First-principles data

formula & symmetry & system & method & remark & top optical phonon [cm-1] & experimental value \\
\hline
Sc$_2$Ni & Fd$\bar{3}$m & - & r²SCAN & without LO-TO splitting & 272 & - \\
WNb6Pd & I4/mmm & - & PET-MAD-S 1.6 (machine-learned potential) & without LO-TO splitting & 213 & - \\
pyrite-type GeN$_2$ & - & (001) plane strained biaxially by +1.5%, remaining dimensions unchanged & r²SCAN & without LO-TO splitting & 956 & - \\
Fe$_2$TiO$_5$ & Cmcm & - & r2SCAN+U & without LO-TO splitting & 784 & - \\
Pb$_4$Rh$_2$Au$_2$CN & I4/mmm & - & HSE06 & without LO-TO splitting & 937 & - \\
N$_2$S$_3$O & Cc & pressure: 4 GPa & rVV10 & without LO-TO splitting & 1003 & - \\
MoO$_3$ & P6/mmm & - & r²SCAN & has imaginary modes; without LO-TO splitting & 927 & MoO3 (alpha, orthorhombic layered, Pnma): highest zone-centre phonon = 992 cm⁻¹ (300 K, micro-Raman) \\
Ga5P3Sb2 & R3m & - & SevenNet-0 (machine-learned potential) & without LO-TO splitting & 340 & - \\
LiNbO$_2$ & R3m & - & r²SCAN & without LO-TO splitting & 637 & - \\
MnSc$_2$ZrS$_6$ & R3 & - & r²SCAN & without LO-TO splitting & 353 & - \\
SbB$_3$P$_2$As$_2$ & P3m1 & - & PBEsol & without LO-TO splitting & 771 & - \\
ilmenite-type CaPbO3 & R-3 & - & r²SCAN & without LO-TO splitting & 553 & - \\
Ba$_6$Y$_2$Ti$_4$O$_{17}$ & P6$_3$/mmc & - & r²SCAN & has imaginary modes; without LO-TO splitting & 894 & - \\
BaN & C2/m & - & r2SCAN+rVV10 & without LO-TO splitting & 1494 & - \\
Mg$_3$SiO & Pm$\bar{3}$m & - & PBEsol & without LO-TO splitting & 443 & - \\
AuGaSe$_2$ & I$\bar{4}$2d & in the unit cell of AgGaSe$_2$ & PET-MAD-S 1.6 (machine-learned potential) & without LO-TO splitting & 226 & - \\
Cr$_5$SnSe$_8$ & Cm & - & r²SCAN & without LO-TO splitting & 285 & - \\
TaWNb$_2$P$_4$ & Fmm2 & - & PET-OMat-S (machine-learned potential) & without LO-TO splitting & 397 & - \\
ordered PbS$_{0.8}$Te$_{0.2}$ & R$\bar{3}$m & (11$\bar{2}$0) plane strained biaxially by -1% & PET-OMat-S (machine-learned potential) & without LO-TO splitting & 222 & - \\
BaZnO$_2$ & Cmcm & - & PBEsol & without LO-TO splitting & 632 & - \\
Tm$_6$Zn$_{23}$ & Fm$\bar{3}$m & - & r²SCAN & without LO-TO splitting & 240 & - \\
TaPd$_2$ & I4/mmm & - & WC & without LO-TO splitting & 216 & - \\
Sr$_2$ScNbO$_6$ & R$\bar{3}$ & - & SevenNet-0+D3(BJ) (machine-learned potential) & without LO-TO splitting & 793 & - \\
talc-1A (Mg$_3$Si$_4$O$_{10}$(OH)$_2$) & - & - & r2SCAN+rVV10 & without LO-TO splitting & 3822 & - \\